DFT results

Q: What does r2SCAN+rVV10 give for cubic La1 P3 Sr3 (space group P2₁3)?
A: The energy above hull is 7 meV/atom, the cohesive energy is 4.41 eV/atom and the density is 4.25 g/cm³.

Task: estimate the r2SCANh result for LuS2 (space group P21/c).
Answer: computed smallest direct gap 2.144 eV

Task: estimate the r2SCAN+rVV10 result for triclinic C₁₈H₃₀N₁₂NiO₈S₆ (space group P-1).
Answer: electron mass (along a) 17 m_e

Q: What does r²SCAN give for HfPd5Au6 (space group Immm)?
A: The interband ε2 (3 eV) is 13 and the interband ε2 (5 eV) is 6.2.

Task: estimate the r2SCAN+rVV10 result for monoclinic K1 Se4 Tl2 U1 (space group P2/m).
Answer: sizes of spin moments (with spin-orbit coupling, U) 1.28 μB

Q: What does PBEsol give for rhombohedral Ge1 O4 Si1 V2 (space group R-3m) (SL with (m, n) = (1, 1))?
A: The volume is 10.4 Å³/atom.

Q: What does PBEsol give for orthorhombic Ge1 Pt1 W1 (space group Pnma)?
A: The volume is 15.0 Å³/atom.

Task: estimate the HSE06 result for a missing Zn atom in tetragonal Ge1 P4 Si1 Zn2 (space group I-4) (2c (0, 0.5, 0.25)) (remark: further charges may be stable).
Answer: transition level above valence band (+2/-2) 0.46 eV and transition level below conduction band (+2/-2) 1.42 eV

Q: What does r2SCAN+rVV10 give for orthorhombic K1 Mg1 Te3 Y1 (space group Cmcm)?
A: The mean Bader basin volume (K) is 23.0 Å³, the mean Bader basin volume (Y) is 16.6 Å³, the mean Bader basin volume (Mg) is 6.9 Å³ and the mean Bader basin volume (Te) is 52.3 Å³.

Q: What does PBEsol give for cubic C4 Hf3 Sc1 (space group Pm-3m)?
A: The computed band gap is 0.00 eV.

Q: What does r²SCAN give for Ag2MnF6 (space group C2/m)?
A: The largest spin moment on one atom is 2.882 μB.

Task: estimate the r2SCAN with spin–orbit coupling result for CB electrons in orthorhombic As1 Ru1 Sb1 (space group Pmn2₁) (remark: The undoped crystal's own electrons and holes change the coefficient by 10 μV/K or more up to 10¹⁹ per cm³ at 600 K and up to 10²⁰ at 900 K, and the second set's often at heavier doping and lower temperature too. Those values, of which some even have their sign reversed, hang on the gap, and on giving electrons and holes the same relaxation time. r2SCAN usually makes a gap too narrow. HSE06 gives these bands a gap of 0.72 eV).
Answer: Seebeck coefficient at 900 K (doping 1e+18 per cm³) 25 μV/K, Seebeck coefficient at 900 K (doping 1e+19 per cm³) -27 μV/K, Seebeck coefficient at 900 K (doping 1e+20 per cm³) -238 μV/K and Seebeck coefficient at 900 K (doping 1e+21 per cm³) -141 μV/K

Q: What does HSE06 give for monoclinic Ba2 O9 Pb1 Zr3 (space group C2)?
A: The volume is 14.7 Å³/atom.

Task: estimate the r2SCAN with HSE06 band edges result for Li incorporated on the Zn sublattice in tetragonal Mg2 S4 Se1 Zn3 (space group I-4m2) (on the 4e position, fractional coordinates 0, 0, 0.41).
Answer: unpaired electrons (charge +1) 0.00, unpaired electrons (charge 0) 1 and unpaired electrons (charge -1) 0.00

Q: What does HSE06 give for monoclinic Ag2 Br4 Sr1 (space group C2/m)?
A: The computed least direct gap is 3.47 eV and the computed band gap with spin-orbit coupling is 3.43 eV.

Task: estimate the r²SCAN result for Y5Mg4Zr (space group P4/mmm).
Answer: field gradient Vzz (Zr) 1.90 ×10²¹ V/m², field gradient's asymmetry (Zr) 0.00, quadrupole coupling size (Zr) 8.10 MHz and highest NQR line (Zr) 2.43 MHz

Task: estimate the r2SCAN+U and HSE06 result for MnP4O12 (space group P21).
Answer: elastic constant (C46) -3.5 GPa

Q: What does r²SCAN give for orthorhombic La3 Ni4 Sn4 (space group Immm)?
A: The plasma frequency is 2.97 eV, the rms Fermi velocity is 3.22 ×10⁵ m/s, the resistivity times mean free path is 19.3 ×10⁻¹⁶ Ω m², the lowest plasma frequency is 2.28 eV, the highest plasma frequency is 3.40 eV and the resistivity times mean free path along best axis is 14.0 ×10⁻¹⁶ Ω m².

Task: estimate the PET-OMAD-S+D3(BJ) (machine-learned potential) result for triclinic C₁₆H₈F₆O₆S₂ (space group P-1) (P = 6 GPa).
Answer: volume 8.8 Å³/atom
Measurements on C16H8F6O6S2 (P-1) at ambient pressure find a volume of 11.34 Å³/atom (100 K, diffraction).

Task: estimate the r2SCAN+D3(BJ) result for HfZrS4 (space group P2/m) (-2% uniaxial strain along [010]).
Answer: volume 22.5 Å³/atom

Q: What does r²SCAN give for SrEu2Ti2O7 (space group I4/mmm)?
A: The electron density of states mass is 4.6 m_e, the effective density of conduction states at 300 K is 2.5e+20 per cm³, the distance to the next conduction band of its spin is 0.00 eV, the hole mass is 35 m_e, the hole density of states mass is 24 m_e and the effective density of valence states at 300 K is 2.9e+21 per cm³.

Task: estimate the r²SCAN result for tetragonal Cu2 Rh1 Zn1 (space group I-4m2).
Answer: colour CIELAB (L*) 79, colour CIELAB (a*) 0.00, colour CIELAB (b*) 1 and colour CIELAB (C*) 1

Q: What does PET-OMat-S (machine-learned potential) give for cubic BaSi₂ (+2.4% isotropic strain within the (001) plane)?
A: The lowest optical phonon at the zone centre (negative if imaginary) is 55.98 cm⁻¹.

Task: estimate the r²SCAN result for tetragonal Cu2 Rb2 S4 Ti1 (space group P4₂/mcm) (evaluated at temperature T = 600 K).
Answer: frequency below which heat is carried in 100 nm grains (50%) 46 cm-1 and frequency below which heat is carried in 100 nm grains (90%) 121 cm-1

Task: estimate the r2SCAN+rVV10 result for CsK2CdCl5 (space group Immm).
Answer: formation energy -2.04 eV/atom

Task: estimate the r²SCAN result for tetragonal Ag4 F5 Li1 (space group I4/m).
Answer: density 6.993 g/cm³, mean distance to the nearest neighbour 2.169 Å, lattice constant a 7.423 Å, lattice constant c 4.597 Å and mean distance from the Ag site to its 6 nearest neighbours 2.482 Å

Q: What does r²SCAN give for monoclinic Au4 Cu2 Y3 (space group C2/m)?
A: The plasma frequency is 4.97 eV, the rms Fermi velocity is 5.97 ×10⁵ m/s, the resistivity times mean free path is 12.7 ×10⁻¹⁶ Ω m², the lowest plasma frequency is 3.72 eV, the highest plasma frequency is 5.57 eV and the resistivity times mean free path along best axis is 10.4 ×10⁻¹⁶ Ω m².

Task: estimate the r2SCAN+U result for triclinic H1 O5 P1 V1 (space group P-1).
Answer: other spins edge below the valence band top 1.00 eV and other spins edge above the conduction band bottom 0.82 eV

Q: What does LDA give for Sr5Mg (space group P-62m)?
A: The computed band gap is 0.00 eV.

Q: What does r2SCAN with spin–orbit coupling give for CB electrons in AgNO₃ phase II?
A: The Seebeck coefficient at 300 K (doping 1e+18 per cm³) is -539 μV/K, the Seebeck coefficient at 300 K (doping 1e+19 per cm³) is -343 μV/K, the Seebeck coefficient at 300 K (doping 1e+20 per cm³) is -162 μV/K and the Seebeck coefficient at 300 K (doping 1e+21 per cm³) is -57 μV/K.

Q: What does r²SCAN give for monoclinic Hg4 Mg1 S1 Te4 (space group Cm)?
A: The lattice constant a is 7.862 Å, the lattice constant b is 4.565 Å, the lattice constant c is 18.70 Å, the density is 6.840 g/cm³, the mean distance to the nearest neighbour is 2.747 Å and the mean distance from Te to its 4 nearest neighbours is 2.818 Å.

Task: estimate the PET-OMAD-S (machine-learned potential) result for C incorporated on the P sublattice in tetragonal Cu1 P1 Zr4 (space group P4/mcc) (site fraction 1/4).
Answer: substitution energy 2.81 eV